We ran Boltzmann equation in r2SCAN+rVV10 on chalcopyrite CdSnP2 (space group I-42d) and found that its relative coherence contribution to the lattice thermal conductivity at 300 K (BTE, r2SCAN) is 0.60 %, its anisotropy factor κ<sub>lat</sub>(max)/κ<sub>lat</sub>(min) at T = 300 K from the BTE with the r2SCAN meta-GGA is 1.01, its lattice contribution to the thermal conductivity along the least conducting axis at 300 K, calculated by solving the BTE with the r²SCAN functional is 16.82 W/m·K, its average relative linewidth ⟨Γ/ω⟩ at 300 K from the r2SCAN phonon Boltzmann equation is 0.48 % and its average lattice thermal conductivity at 300 K from the Boltzmann transport equation with r2SCAN is 16.87 W/m·K. In the lab, it shows a thermal conductivity of 14 W/(m K) (chalcopyrite, 300 K).
When Cu<sub>2</sub>Y<sub>5</sub>Te (space group I4/mcm, #140) is calculated with DFT-r2SCAN, the 5p orbital population per Te atom (occupied states) is 4.4 and the band center ε_5p − E<sub>F</sub> of occupied Te states is -4.51 eV.
We ran HSE06 with spin–orbit coupling on n-type carriers in ZnBaB<sub>2</sub>O<sub>5</sub> (space group C2, #5) and found that its Seebeck coefficient (1e+18 cm⁻³ doping, 600 K) is -498 μV K⁻¹, its Seebeck coefficient (1e+19 cm⁻³ doping, 600 K) is -302 μV K⁻¹ and its Seebeck coefficient (1e+20 cm⁻³ doping, 600 K) is -128 μV K⁻¹.
We ran DFT-r2SCAN on Sr2Mg3O5 (space group Pmmm) and found that its calculated minimum vertical gap between the valence and conduction bands is 3.48 eV.
We ran DFT-HSE06 on ZnMg<sub>2</sub>Te<sub>3</sub> (space group Cc, #9) and found that its lowest zone-center optical phonon frequency (negative if imaginary) is 42.18 cm-1.
When GeB<sub>2</sub>O<sub>5</sub> (space group P1, #1) is calculated with r2SCAN+rVV10, the distance to the convex hull is 125 meV atom⁻¹, the E<sub>coh</sub> is 6.07 eV per atom and the crystallographic density D<sub>x</sub> is 2.87 g cm⁻³.
We ran DFT-r2SCAN on In<sub>2</sub>Pr<sub>2</sub>BaO<sub>7</sub> (space group P4<sub>2</sub>/mnm, #136) and found that its effective mass of holes in the a–b plane is 0.66 m₀.
We ran DFT-HSE06 on Zn2BeSe3 (space group Cmc21) and found that its calculated minimum vertical gap between the valence and conduction bands is 3.22 eV and its calculated band gap including spin-orbit coupling is 3.08 eV.
We ran DFT-r2SCAN on a (11-20)-oriented VBeLa<sub>3</sub>S<sub>7</sub> surface (space group P6<sub>3</sub>, #173) (outermost layer La, subsurface LaS<sub>2</sub>) and found that its local moment on the vanadium atoms nearest the surface is 1.69 μ_B.
We ran rev-vdW-DF2 on Mo<sub>2</sub>W<sub>2</sub>S<sub>2</sub>Te<sub>5</sub>Se (space group Cm, #8) and found that its mean atomic volume is 23.5 Å³ per atom.
We ran DFT-r2SCAN on TaSr<sub>2</sub>Rb<sub>3</sub>O<sub>6</sub> (space group C2/m, #12) and found that its distance to the convex hull is 21 meV atom⁻¹, its E<sub>coh</sub> is 5.15 eV per atom, its crystallographic density D<sub>x</sub> is 5.63 g cm⁻³ and its SOC-corrected formation energy is -2.580 eV per atom.
We ran DFT-PBEsol on rocksalt scandium arsenide and found that its mean atomic volume is 19.9 Å³ per atom. In the lab, it shows a volume of 20.39 Å³/atom (diffraction).
When TiKCsSeS<sub>2</sub> (space group C2/m, #12) is calculated with r2SCAN+rVV10, the zz component of the Cs electric-field-gradient tensor in its principal axis system is 3.72 ×10²¹ V/m², the η<sub>Q</sub>(Cs) is 0.01, the magnitude of the Cs quadrupole coupling constant is 0.308 MHz, the Cs NQR frequency ν<sub>NQR</sub> (highest line) is 0.066 MHz, the zz component of the K electric-field-gradient tensor in its principal axis system is -1.07 ×10²¹ V/m² and the η<sub>Q</sub>(K) is 0.56.
We ran r2SCAN+U on orthorhombic MoPO₄ (space group Cmcm) and found that its bulk elastic modulus is 117 GPa.
When CuWO3F2 (space group P21/m) (at 300 K) is calculated with DFT-r2SCAN, the median velocity of phonons carrying heat along the best-conducting direction is 2.2 km s⁻¹ and the median relaxation time τ of the heat carriers in the direction of maximum thermal conductivity is 4.2 ps.
When Cu<sub>2</sub>Ba<sub>2</sub>Se<sub>2</sub>S (space group C2/m, #12) is calculated with r2SCAN+rVV10, the electron effective mass at 6° from the c axis is 0.34 m₀, the effective mass of electrons along the crystallographic b axis is 0.46 m₀ and the electron effective mass at 6° from the normal to the bc plane is 1.4 m₀.
When Nb5Mn4P4 (space group I4/m) is calculated with DFT-r2SCAN, the minimum manganese–phosphorus bond distance d<sub>min</sub> is 2.30 Å and the minimum niobium–phosphorus bond distance d<sub>min</sub> is 2.58 Å.
When Ga<sub>3</sub>CuEu (space group I4mm, #107) is calculated with DFT-r2SCAN (remark: metallic, and in good metals electrons carry most of the heat), the PBEsol Wiedemann-Franz electronic thermal conductivity κ<sub>el</sub> at 300 K is 39 W/m·K, the K/μ is 1.75, the speed of sound (longitudinal) is 4.16 km s⁻¹, the transverse elastic wave velocity v<sub>t</sub> is 2.37 km s⁻¹, the v<sub>m</sub> is 2.63 km s⁻¹, the T<sub>Debye</sub> is 295 K and the theoretical minimum κ<sub>L</sub> is 0.70 W/m·K.
When RbAsCl<sub>3</sub>F (space group P1, #1) is calculated with DFT-r2SCAN, the lowest zone-center optical phonon frequency (negative if imaginary) is 46.70 cm-1.
When BaZrGe2O7 (space group C2) is calculated with DFT-r2SCAN, the centre of the most intense infrared absorption band is 701 cm-1, the integrated IR intensity (strongest peak) is 1862 km/mol, the combined IR intensity of all vibrational modes is 9791 km/mol and the highest LO frequency of the IR-active modes is 872 cm-1.
When Ga<sub>2</sub>Mg<sub>3</sub>O<sub>6</sub> (space group Pmma, #51) is calculated with DFT-r2SCAN, the calculated VBM–CBM gap is 3.07 eV.
When UCaLiN<sub>3</sub> (space group P2<sub>1</sub>/m, #11) is calculated with r2SCAN shifted to the HSE06 gap with spin–orbit coupling, the principal refractive index at 589 nm (axis inclined 31° to c) is 2.38, the principal refractive index at 589 nm (43° from a) is 2.67 and the refractive index along the b axis at 589 nm is 2.89.
When CuFe<sub>3</sub>Sc<sub>2</sub> (space group P6<sub>3</sub>/mmc, #194) is calculated with DFT-r2SCAN, the magnetization is 0.73 T and the P(E<sub>F</sub>) is -45 %.
When haradaite (VSrSi<sub>2</sub>O<sub>7</sub>) is calculated with r2SCAN+U, the modulus of elasticity in shear is 53.9 GPa, the E is 137 GPa, the Poisson's ratio σ is 0.27, the crystallographic density D<sub>x</sub> is 3.74 g cm⁻³, the hydrostatic bulk modulus is 94.6 GPa and the universal anisotropy index A^U is 1.9. Experimentally, it has a density of 3.8 g/cm³ (haradaite).
We ran DFT-r2SCAN on SnPt<sub>3</sub>La<sub>2</sub> (space group P6<sub>3</sub>/mmc, #194) and found that its unscreened free-carrier plasma energy ħω_p is 2.80 eV, its smallest principal value of unscreened ħω_p is 1.61 eV, its lowest plasmon energy is 11.31 eV, its solar absorptivity of the opaque material is 47 %, its daylight transmittance of a 10 nm film is 25 % and its hyperbolic window width is 0.00 eV.
When substitutional Al on the Si site in barium tetragermanate-type BaSi<sub>4</sub>O<sub>9</sub> (space group P321, #150) (1a (0, 0, 0)) is calculated with r2SCAN with HSE06 band edges, the number of unpaired electrons (q = +1) is 0.00, the number of unpaired electrons (q = 0) is 1 and the number of unpaired electrons (q = -1) is 0.00.
When a (111)-oriented Al<sub>6</sub>TaHf surface (space group P4/mmm, #123) is calculated with DFT-r2SCAN, the work function φ is 4.20 eV.
We ran r2SCAN with HSE06 band edges on substitutional La on the Sr site in SrBi<sub>6</sub>O<sub>20</sub>P<sub>4</sub> (space group P-1, #2) and found that its charge-state transition level (0/+) referenced to the VBM is 3.99 eV and its charge-state transition level (0/+) under the CBM is 0.94 eV.
When holes in Ba<sub>3</sub>Si<sub>4</sub> (space group P4<sub>2</sub>/mnm, #136) is calculated with HSE06 with spin–orbit coupling, the Seebeck coefficient (1e+18 cm⁻³ doping, 300 K) is 593 μV K⁻¹, the Seebeck coefficient (1e+19 cm⁻³ doping, 300 K) is 410 μV K⁻¹, the Seebeck coefficient (1e+20 cm⁻³ doping, 300 K) is 218 μV K⁻¹ and the Seebeck coefficient (1e+21 cm⁻³ doping, 300 K) is 70 μV K⁻¹.
We ran DFT-r2SCAN on Sc<sub>5</sub>Te<sub>4</sub>Se (space group C2/m, #12) and found that its bulk elastic modulus is 67 GPa.
When amorphous Al58Sc42 oxide is calculated with r2SCAN+rVV10 (remark: a learned potential made the glass), the dens. is 3.456 g cm⁻³, the E is 145.149 GPa, the mean cationic coordination number ⟨CN⟩ is 5.188, the mean bond length is 1.961 Å and the formation energy per atom is -3.464 eV per atom.
We ran r2SCAN+U on MgMnVP<sub>2</sub>O<sub>8</sub>F<sub>2</sub> (space group P-1, #2) and found that its minimum phosphorus–oxygen bond distance d<sub>min</sub> is 1.53 Å, its minimum vanadium–oxygen bond distance d<sub>min</sub> is 1.85 Å, its minimum vanadium–fluorine bond distance d<sub>min</sub> is 1.95 Å, its minimum magnesium–oxygen bond distance d<sub>min</sub> is 2.02 Å and its minimum manganese–oxygen bond distance d<sub>min</sub> is 2.08 Å.